* MgTi2MnIr2Al2 [P-4m2, no. 115]: r2SCAN TN 476 K, mean-field estimate of the ordering temperature 655 K, asymptotic Curie temperature -206 K, spin wave (SW) bandwidth WSW 106 meV, maximum magnon propagation speed 32 km s⁻¹
* maricite-type NaNiPO4: r2SCAN+U TN 17 K, mean-field estimate of the ordering temperature 21 K, asymptotic Curie temperature -21 K, spin wave (SW) bandwidth WSW 5.4 meV, maximum magnon propagation speed 3.3 km s⁻¹, minimum magnon velocity v_min 2.6 km s⁻¹
* tetragonal PbVO3: r2SCAN+U TN 26 K, mean-field estimate of the ordering temperature 62 K, asymptotic Curie temperature -62 K [experiment: Néel temperature 45 K (ceramic)]
* Y3CoZn [C2/m, no. 12]: r2SCAN TN 170 K, mean-field estimate of the ordering temperature 379 K, asymptotic Curie temperature 350 K, spin wave (SW) bandwidth WSW 292 meV, maximum magnon propagation speed 18 km s⁻¹, minimum magnon velocity v_min 7.6 km s⁻¹
* Ra2NiPoO6 [R-3m, no. 166]: r2SCAN TN 50 K, mean-field estimate of the ordering temperature 145 K, asymptotic Curie temperature -283 K, spin wave (SW) bandwidth WSW 62 meV, maximum magnon propagation speed 32 km s⁻¹, minimum magnon velocity v_min 6.3 km s⁻¹
* Mn2O(BO3) [P21/c, no. 14]: r2SCAN+U TN 68 K, mean-field estimate of the ordering temperature 163 K, asymptotic Curie temperature 20 K [experiment: Néel temperature 26 K (by magnetisation and heat capacity, on a single crystal)]
* FeSiP3O11 [R-3c]: r2SCAN+U TN 4.3 K, mean-field estimate of the ordering temperature 6.1 K, asymptotic Curie temperature -6.4 K, spin wave (SW) bandwidth WSW 0.63 meV, maximum magnon propagation speed 0.33 km s⁻¹
* Lu2NiTiO6 [R-3, no. 148]: r2SCAN+U TN 9.9 K, mean-field estimate of the ordering temperature 13 K, asymptotic Curie temperature -17 K, spin wave (SW) bandwidth WSW 3.9 meV, maximum magnon propagation speed 2.6 km s⁻¹
* GdYZn2As2O2 [P4mm, no. 99]: r2SCAN TN 3.6 K, mean-field estimate of the ordering temperature 8.6 K, asymptotic Curie temperature -8.1 K, spin wave (SW) bandwidth WSW 0.65 meV, maximum magnon propagation speed 0.27 km s⁻¹
* Gd3BS6 [Cmc21, no. 36]: r2SCAN TN 3.0 K, mean-field estimate of the ordering temperature 5.2 K, asymptotic Curie temperature -6.0 K
* Hg3MnO2F6 [P-3m1, no. 164]: r2SCAN+U+rVV10 TN 2.3 K, mean-field estimate of the ordering temperature 3.1 K, asymptotic Curie temperature -3.0 K, spin wave (SW) bandwidth WSW 0.54 meV, maximum magnon propagation speed 0.38 km s⁻¹, minimum magnon velocity v_min 0.26 km s⁻¹
* Sr2CrSbO6 [I4/m, no. 87]: r2SCAN+U TN 18 K, mean-field estimate of the ordering temperature 24 K, asymptotic Curie temperature 0.65 K, spin wave (SW) bandwidth WSW 6.2 meV, maximum magnon propagation speed 1.5 km s⁻¹, minimum magnon velocity v_min 1.1 km s⁻¹ [experiment: Sr2CrSbO6 (phase not stated): Néel temperature 9 K]
* Ag2TiF7 [C2/c, no. 15]: r2SCAN TN 14 K, mean-field estimate of the ordering temperature 308 K, asymptotic Curie temperature 306 K, spin wave (SW) bandwidth WSW 637 meV, maximum magnon propagation speed 2.9 km s⁻¹
* MgMnF6 [P-31c, no. 163]: r2SCAN+U TN 2.0 K, mean-field estimate of the ordering temperature 2.8 K, asymptotic Curie temperature -0.28 K, spin wave (SW) bandwidth WSW 0.59 meV, maximum magnon propagation speed 0.18 km s⁻¹, minimum magnon velocity v_min 0.13 km s⁻¹
* Ba2Ni(OH)6 [P21/c, no. 14]: r2SCAN+U TN 2.8 K, mean-field estimate of the ordering temperature 4.2 K, asymptotic Curie temperature -7.6 K, spin wave (SW) bandwidth WSW 1.5 meV, maximum magnon propagation speed 0.97 km s⁻¹, minimum magnon velocity v_min 0.45 km s⁻¹
* BaMoO3 [C2221, no. 20]: r2SCAN TN 243 K, mean-field estimate of the ordering temperature 348 K, spin wave (SW) bandwidth WSW 203 meV, maximum magnon propagation speed 58 km s⁻¹